PBEsol, harmonic gives Ni$_{3}$Be$_{2}$Zn [#123] a ratio of upper to lower edge frequency of the lowest phonon band gap (PBEsol, 1 if no gap) of 1.76, an E$_{ZPE}$ from PBEsol phonons of 54.7 meV/atom and a vibrational entropy at 298 K (PBEsol) of 131.4 J/(mol K). a learned potential, harmonic, on a structure that the potential relaxed and DFT didn't gives ordered BaZr$_{0.5}$Ti$_{0.5}$O$_{3}$ [#225] an edge ratio ν$_{high}$/ν$_{low}$ of the lowest-lying vibrational band gap predicted by an ML potential (1 for a gapless spectrum) of 1.39, a vibrational zero-point energy calculated with a machine learning force field of 56.4 meV/atom and a S$_{vib}$ (298 K, MLIP) of 112.5 J/(mol K). PET-OMAD-S (machine-learned potential) gives KF [#225] a mean linear expansion coefficient α at 300 K of 38.09 ×10⁻⁶ K⁻¹, a mode-averaged Grüneisen parameter at T = 300 K of 1.709, a C$_{p}$ at 300 K of 50.16 J/(mol K) and a standard entropy at 298.15 K of 68.26 J/(mol K). When it is measured, the linear thermal expansion coefficient is 31.4 10⁻⁶/K (300 K), the Grüneisen parameter is 1.48 (expansion), the heat capacity is 48.97 J/(mol K) (B1, 298 K) and the standard entropy is 66.6 J/(mol K) (298.15 K, evaluated compilation). r2SCAN, harmonic predicts that YbPtGe [#62] has a r²SCAN-calculated S$_{vib}$ at 298 K of 126.9 J/(mol K), a lowest phonon frequency at cell-doubling wave vectors from r2SCAN (negative values denote imaginary modes) of 39 1/cm, a highest Γ-point phonon frequency without LO-TO splitting (r2SCAN) of 214 1/cm, a r²SCAN mean phonon frequency of 115 1/cm, a r2SCAN zero-point vibrational energy of 21.5 meV/atom and a largest-magnitude imaginary frequency in the r2SCAN phonon spectrum (shown as negative, 0 if none) of 0 1/cm. PBEsol, harmonic predicts that HoB2 [P6/mmm] has a vibrational entropy at 298 K (PBEsol) of 52.5 J/(mol K), a PBEsol-calculated frequency of the lowest-lying cell-doubling phonon (negative for an unstable mode) of 115 1/cm, a PBEsol wavenumber of the highest mode at q = 0 with no LO-TO correction of 648 1/cm, a ⟨ω$_{ph}$⟩ from PBEsol of 398 1/cm, an E$_{ZPE}$ from PBEsol phonons of 74.1 meV/atom and a ratio of upper to lower edge frequency of the lowest phonon band gap (PBEsol, 1 if no gap) of 1.84. PET-OMAD-S (machine-learned potential) predicts that Sc$_{6}$InSnC$_{2}$ [#225] has a mean linear expansion coefficient α at 300 K of 7.642 ×10⁻⁶ K⁻¹, a mode-averaged Grüneisen parameter at T = 300 K of 1.178, a C$_{p}$ at 300 K of 217.5 J/(mol K) and a standard entropy at 298.15 K of 255.4 J/(mol K). PET-OMAD-S (machine-learned potential) predicts that ZrCO4 [I41/amd] has a minimum optical phonon frequency ω$_{min}$ at the Γ point (imaginary modes negative) of 124.1 1/cm, a mean linear expansion coefficient α at 300 K of 4.641 ×10⁻⁶ K⁻¹, a linear thermal expansion coefficient perpendicular to the c axis at 300 K of 6.005 ×10⁻⁶ K⁻¹, a linear expansion coefficient α$_{∥c}$ at 300 K of 1.912 ×10⁻⁶ K⁻¹, a mode-averaged Grüneisen parameter at T = 300 K of 1.055 and a C$_{p}$ at 300 K of 90.18 J/(mol K). PBEsol, quasi-harmonic to first order, at constant pressure, with the electrons' part, if any gives LiTb2CdPb2 [P3m1] an isobaric heat capacity C$_{p}$ at 300 K (PBEsol) of 148.2 J/(mol K). PBEsol gives zinc-blende InSb [#216] a mean linear expansion coefficient α at 300 K of 5.292 ×10⁻⁶ K⁻¹, a mode-averaged Grüneisen parameter at T = 300 K of 0.584, a C$_{p}$ at 300 K of 48.50 J/(mol K) and a standard entropy at 298.15 K of 88.82 J/(mol K). As measured, InSb (F-43m) has a linear thermal expansion coefficient of 5.04 10⁻⁶/K (I, single crystal, 300 K), a Grüneisen parameter of 0.56 (high-temperature value, thermal expansion), a heat capacity of 49.5 J/(mol K) (298.15 K) and a standard entropy of 87.1 J/(mol K) (cubic, 298 K). PBEsol predicts that NbAl [#141] has a standard entropy at 298.15 K of 54.60 J/(mol K). PET-OMAD, anharmonic (SCPH), at 300 K, on a structure that the potential relaxed and DFT didn't gives Ba$_{2}$TeF$_{2}$ [#139] (temperature: 300) a volume at 300 K from SCPH with a machine-learned potential of 26.54 Å³/atom and a lattice vibrational entropy at T = 300 K (SCPH, ML force field) of 198.0 J/(mol K). PBEsol+DMFT at 600 K with a fixed double counting, paramagnetic gives Cu3Au-type Ni$_{3}$In (double counting: fixed, kelvin: 600) a paramagnetic DMFT band gap of 0.0 eV, a DMFT mass enhancement of 1.8, a Sommerfeld constant per formula unit calculated within DMFT of 24.0 mJ/(mol K²), a largest persistent on-site moment along one axis in the paramagnetic DMFT solution of 0.2 μB and a largest instantaneous local magnetic moment along one axis from DMFT of 1.00 μB. In experiments on Ni3In (P63/mmc), the band gap is 0 eV (a metal, no gap) and the Sommerfeld coefficient is 51.6 mJ/(mol K²) (with the phonons' share taken from Ni₃Sn, at a low temperature, from the heat capacity, on a sintered polycrystal). PBEsol, quasi-harmonic to first order, at constant pressure, with the electrons' part, if any predicts that Tl$_{2}$PbSb [#129] has an isobaric heat capacity C$_{p}$ at 300 K (PBEsol) of 108.4 J/(mol K). PET-OMAD-S (machine-learned potential) gives wurtzite ZnTe [#186] (external pressure of 4.5 GPa) a standard entropy at 298.15 K of 79.28 J/(mol K). As measured, ZnTe (F-43m) at ambient pressure has a standard entropy of 78.2 J/(mol K) (298 K). PET-OMAD-S (machine-learned potential) gives Ti$_{2}$Fe [#140] a minimum optical phonon frequency ω$_{min}$ at the Γ point (imaginary modes negative) of 130.5 1/cm, a mean linear expansion coefficient α at 300 K of 9.558 ×10⁻⁶ K⁻¹, a mode-averaged Grüneisen parameter at T = 300 K of 1.469, a C$_{p}$ at 300 K of 70.95 J/(mol K) and a standard entropy at 298.15 K of 93.27 J/(mol K). harmonic phonons (r2SCAN+U, with PBEsol+U's Born charges) predicts that Fe$_{2}$OF$_{3}$ [#38] has a high-to-low edge ratio of the lowest vibrational band gap in r2SCAN with a Hubbard U correction (1 if no gap exists) of 1, a vibrational zero-point energy at the r2SCAN+U level of 54.9 meV/atom, a S$_{vib}$ (298 K, r2SCAN+U) of 132.6 J/(mol K) and a harmonic isochoric heat capacity at 298 K from r2SCAN with a Hubbard U correction of 124.2 J/(mol K). PET-OMAD, anharmonic (SCPH), at 300 K, on a structure that the potential relaxed and DFT didn't gives SrAlSbTe [#156] (temperature: 300) a volume at 300 K from SCPH with a machine-learned potential of 33.03 Å³/atom and a lattice vibrational entropy at T = 300 K (SCPH, ML force field) of 165.6 J/(mol K). PBEsol gives bct In (external pressure of 4 GPa) a C$_{p}$ at 300 K of 25.86 J/(mol K) and a standard entropy at 298.15 K of 53.34 J/(mol K). Experimentally, In (I4/mmm) at ambient pressure has a heat capacity of 26.8 J/(mol K) (298 K) and a standard entropy of 57.8 J/(mol K) (298.15 K, evaluated compilation). PBEsol gives rock-salt NbC (external pressure of 7.5 GPa) a mean linear expansion coefficient α at 300 K of 4.863 ×10⁻⁶ K⁻¹, a mode-averaged Grüneisen parameter at T = 300 K of 1.830, a C$_{p}$ at 300 K of 36.76 J/(mol K) and a standard entropy at 298.15 K of 33.64 J/(mol K). In the lab, NbC (Fm-3m) at ambient pressure shows a linear thermal expansion coefficient of 6.65 10⁻⁶/K (293 to 1373 K), a heat capacity of 8.88 cal/(mol K) (298 K) and a standard entropy of 35.4 J/(mol K) (298 K). a learned potential, quasi-harmonic to first order, at constant pressure, on a structure that the potential relaxed and DFT didn't gives CuF$_{2}$ [#61] a C$_{p}$ at 300 K (MLIP) of 64.2 J/(mol K). Experiment gives CuF2 (monoclinic, P21/c) a heat capacity of 65.6 J/(mol K) (298 K). PBEsol predicts that half-Heusler TiNiGe has a minimum optical phonon frequency ω$_{min}$ at the Γ point (imaginary modes negative) of 245.9 1/cm, a mean linear expansion coefficient α at 300 K of 8.008 ×10⁻⁶ K⁻¹, a mode-averaged Grüneisen parameter at T = 300 K of 1.502, a C$_{p}$ at 300 K of 68.31 J/(mol K) and a standard entropy at 298.15 K of 76.38 J/(mol K). PBEsol gives Fe2Se3S [Pm] a mean linear expansion coefficient α at 300 K of 8.323 ×10⁻⁶ K⁻¹, a mode-averaged Grüneisen parameter at T = 300 K of 1.507, a C$_{p}$ at 300 K of 133.62 J/(mol K) and a standard entropy at 298.15 K of 140.64 J/(mol K). PBEsol gives ScAu$_{2}$ [#139] a standard entropy at 298.15 K of 121.41 J/(mol K). PBEsol gives GaAlSb2 [R3m] a minimum optical phonon frequency ω$_{min}$ at the Γ point (imaginary modes negative) of 44.44 1/cm, a mean linear expansion coefficient α at 300 K of 5.668 ×10⁻⁶ K⁻¹, a linear thermal expansion coefficient perpendicular to the c axis at 300 K of 5.549 ×10⁻⁶ K⁻¹, a linear expansion coefficient α$_{∥c}$ at 300 K of 5.907 ×10⁻⁶ K⁻¹, a mode-averaged Grüneisen parameter at T = 300 K of 0.672 and a C$_{p}$ at 300 K of 93.48 J/(mol K).